Calculated properties

Compound  Symmetry  Case  Functional  Remark  Result  expt.
Ca2EuCu2O4Cl2  I4/mmm  -  r²SCAN+U  -  Ca 3d PDOS at EF (states/eV/Ca atom) 0.017; Eu 5d PDOS at EF (states/eV/Eu atom) 0.004; Eu 4f PDOS at EF (states/eV/Eu atom) 4.63; Cu 3d PDOS at EF (states/eV/Cu atom) 0.27; O 2p PDOS at EF (states/eV/O atom) 0.14; Cl 3p PDOS at EF (states/eV/Cl atom) 0.004  -
YAlTeO6  P312  temperature: 300  r²SCAN  -  phonon thermal conductivity κph in the direction where it is highest, from the Boltzmann equation with r2SCAN at 300 K 14.05 W m-1 K-1; isotopically pure average lattice thermal conductivity at 300 K (r2SCAN, BTE) 13.14 W m-1 K-1; four-phonon (4ph) share of scattering among the phonons responsible for heat transport at 300 K from the Peierls–Boltzmann equation in r2SCAN 2.6 %; Λ at κ_cum/κL = 0.5 (r2SCAN phonon BTE, 300 K) 49.1 nm; lattice thermal conductivity κa at 300 K from r2SCAN BTE calculations 14.05 W m-1 K-1; lattice thermal conductivity along the b axis at 300 K (BTE, r2SCAN) 14.05 W m-1 K-1  -
Rb2Fe2O(AsO4)2  Pnma  -  HSE  -  max abs(m) in Fe atomic spheres 3.99 μ_B; max abs(m) in O atomic spheres 0.14 μ_B  -
Lu2ZnO4  Pnma  -  PET-MAD, harmonic, on a structure that the potential relaxed and DFT didn't  -  lowest Γ-point optical phonon frequency from a machine-learned potential (negative if imaginary) 48 cm^-1; highest Γ-point phonon frequency without LO-TO splitting (machine-learning potential) 659 cm^-1; lowest phonon frequency at cell-doubling wavevectors from a machine-learning potential (negative if imaginary) 40 cm^-1; MLIP minimum phonon frequency ω_min (negative if imaginary, otherwise 0) 0 cm^-1; maximum phonon frequency (machine-learning potential) 685 cm^-1; average vibrational frequency calculated with a machine-learned force field 301 cm^-1  -
Fe3CuBi2Sb2Te4  P1  2 + 2 superlattice  GGA-PBEsol  not the ground state  DOS within ~0.4 eV of EF 0.877 states/eV per atom; spin polarisation in the vicinity of the Fermi level -57.19 %; largest single-site spin moment (m_max) 2.480 μ_B  -
Ca2ScAlS5  Cmc21  -  HSE  -  optical permittivity ε_opt 5.22; n 2.28; optical birefringence 0.056; optical reflectivity at photon energies below Eg 0.153; electronic polarisability 26.5 Å³ per formula unit  -
CuAg8  C2/m  -  r²SCAN  -  color coordinate L* 96; redness (a*) 0.00; CIELAB b* (+ yellow, − blue) 11; C*ab 11  -
Y3InN  Pm-3m  -  r²SCAN  -  modulus of rigidity 70 GPa; modulus of elasticity in tension 167 GPa  -
I4/mcm Ta5Si3(211) on Fd-3m C(100), fit 2  -  -  r²SCAN+rVV10 with HSE06 band edges  this method failed a lab check: a barrier's change between two metals on one substrate  electron Schottky barrier 3.94 eV; hole Schottky barrier 1.36 eV  -
MoS2  P63/mmc  substitutional Nb impurity at the Mo site (Nb_{Mo})  a hydrogen-like model (on r²SCAN+rVV10's band mass)  a hydrogen-like estimate  acceptor level above the VBM 0.09 eV; depth of the deepest CTL from the closest band edge 0.09 eV  -
Sr3Bi2S6  R-3m  -  r²SCAN+D3(BJ)  -  directionally averaged hole effective mass (harmonic mean) 1.084 m_e  -
La2InSn  Amm2  -  r²SCAN  -  bulk modulus B 54 GPa  -
Y3Pd7Ag2  R-3m  -  r²SCAN  -  formation energy per atom -0.6 eV atom⁻¹  -
Li10Se4S  R-3m  -  HSE  -  calculated smallest direct band-gap energy Eg,dir 4.46 eV; calculated SOC-corrected band gap 3.68 eV; calculated minimum vertical band gap in the presence of SOC 4.32 eV  -
10H-SiC  P3m1  -1% uniaxial strain along [0001]  r²SCAN  -  lowest zone-center optical phonon frequency (negative if imaginary) 94.54 cm^-1; mean high-frequency relative permittivity 6.590; directionally averaged long-wavelength refractive index 2.567; signed birefringence (nε − nω) 0.029  unstrained SiC (6-layer polytype, P63mc): size of the birefringence 0.043 (at 589 nm, Thibault's sodium-light value); unstrained SiC (phase not stated): electronic permittivity 6.7 (approximate); unstrained SiC (α, P63mc): refractive index 2.55
Ta2SiP  P4mm  on the lattice of W2SiP  HSE  -  DOS within ~0.2 eV of EF 0.343 states/eV per atom; mean carrier speed at the Fermi energy 5.416 10⁵ m/s  -